gold (Au) | PET-OMAD-S (machine-learned potential) | coefficient of linear expansion at room temperature averaged over the three principal axes 16.84 10⁻⁶/K | Grüneisen parameter at room temperature 3.379 | heat capacity at constant pressure (300 K) 25.78 J/(mol K) | third-law entropy at 298.15 K 48.49 J/(mol K) [lab value: linear thermal expansion coefficient = 14.2 10⁻⁶/K (298 K, CRC Handbook value), Grüneisen parameter = 3.03 (fcc), heat capacity = 25.6 J/(mol K) (fcc), standard entropy = 11.4 cal/(mol K) (298 K, third-law calorimetry)]